First-principles data

With PBEsol, we obtain for trigonal WMoCSi (No. 156) a bulk resistivity at room temperature of 20.3 micro-ohm cm.
With r2SCAN, we obtain for trigonal Li3Pd2Pt (No. 164) a bulk resistivity at room temperature of 4.0 micro-ohm cm.
With r2SCAN, we obtain for rhombohedral Zr2CTe2 (No. 166) a bulk resistivity at room temperature of 107.1 micro-ohm cm.
Calculations on orthorhombic Na2PtH2 (No. 71) with r2SCAN yield a bulk resistivity at room temperature of 9.0 micro-ohm cm.
Calculations on La2Al2I (P63/mmc) with r2SCAN yield a bulk resistivity at room temperature of 33.0 micro-ohm cm.
With r2SCAN, we obtain for tetragonal Nb3GeH (No. 131) a bulk resistivity at room temperature of 101.0 micro-ohm cm.
Calculations on Cu (Fm-3m) with r2SCAN yield a bulk resistivity at room temperature of 1.7 micro-ohm cm. Measurements on Cu (Fm-3m) find a resistivity of 1.72 μΩ cm (fcc, 293 K).
With r2SCAN, we obtain for rocksalt scandium antimonide (No. 225) (at 1.5 GPa) a bulk resistivity at room temperature of 15.3 micro-ohm cm.
With PBEsol, we obtain for Sr2AgO2I2 (I4/mmm) a bulk resistivity at room temperature of 48.9 micro-ohm cm.
With r2SCAN, we obtain for Hf2RuC (P63/mmc) a bulk resistivity at room temperature of 32.8 micro-ohm cm.
Calculations on hexagonal ZrMoNb2N4 (No. 187) with PBEsol yield a bulk resistivity at room temperature of 51.4 micro-ohm cm.
Calculations on rhombohedral Hf2CN (No. 166) with PBEsol yield a bulk resistivity at room temperature of 10.2 micro-ohm cm.
Calculations on YZnAl (P63mc) with PBEsol yield a bulk resistivity at room temperature of 18.7 micro-ohm cm.
Calculations on cubic ScAl3 (scandium trialuminide) (No. 221) (on the lattice of LiAl3) with r2SCAN yield a bulk resistivity at room temperature of 5.0 micro-ohm cm.
With PBEsol, we obtain for tetragonal TaNbC2 (No. 129) (2 + 2 superlattice) a bulk resistivity at room temperature of 17.8 micro-ohm cm.
Calculations on body-centered cubic sodium (+6.75% shear strain between [110] and [001]) with PBEsol yield a bulk resistivity at room temperature of 3.7 micro-ohm cm. In experiments on unstrained Na (Im-3m), the resistivity is 4.2 μΩ cm (273 K, printed as conductivity).
With r2SCAN, we obtain for PtGa (P213) a bulk resistivity at room temperature of 28.3 micro-ohm cm.
Calculations on tetragonal TiH2 (titanium dihydride) (No. 139) (on the lattice of ZrH2) with r2SCAN yield a bulk resistivity at room temperature of 40.6 micro-ohm cm. Experimentally, unstrained TiH2 (Fm-3m) has a resistivity of 71 μΩ cm (polycrystal, 298 K, AC impedance at 10 Hz).
With PBEsol, we obtain for TiWMoAl (F-43m) (remark: doubtful) a bulk resistivity at room temperature of 96.2 micro-ohm cm.
Calculations on orthorhombic ScGa2 (No. 74) with r2SCAN yield a bulk resistivity at room temperature of 26.3 micro-ohm cm.
Calculations on trigonal Ni2Al2Ge (No. 164) with r2SCAN yield a bulk resistivity at room temperature of 8.1 micro-ohm cm.
With PBEsol, we obtain for tetragonal HfZr2N3 (No. 139) a bulk resistivity at room temperature of 13.2 micro-ohm cm.
With PBEsol, we obtain for KBa2Ge2Cl (Cmmm) a bulk resistivity at room temperature of 68.2 micro-ohm cm.
Calculations on 3C-elemental silver with r2SCAN yield a bulk resistivity at room temperature of 1.8 micro-ohm cm. Measurements on it find a resistivity of 1.63 μΩ cm (fcc).